Simulation summary

r2SCAN+rVV10 run on Na2NiO2 (C2/m) finished: bulk modulus = 85 GPa
GGA-PBEsol run on AuInPd₂Sn₂ (P3̄m1) finished: bulk modulus = 83 GPa
GGA-PBE run on chalcopyrite-type Sb₂SnZn finished: bulk modulus = 42 GPa [experimental value: bulk modulus = 52.6 GPa (polycrystal, from pulse-echo speeds of sound extrapolated to zero porosity)]
GGA-PBEsol run on Ni₂ScSi₂ (Fmmm) finished: bulk modulus = 155 GPa
optB88-vdW run on fluorite-type F₂Hg finished: bulk modulus = 90 GPa [experimental value: bulk modulus = 94.4 GPa (powder, high-pressure X-ray diffraction)]
GGA-PBEsol run on c-BN, under biaxial strain of +1% in the (111) plane finished: bulk modulus = 360 GPa [experimental value: unstrained BN (zincblende, F-43m): bulk modulus = 401 GPa (ceramic)]
GGA-PBEsol run on C₂SiW (P6₃mc) finished: bulk modulus = 235 GPa
r²SCAN run on B₄CoFe₃Y (P2₁/m) finished: bulk modulus = 193 GPa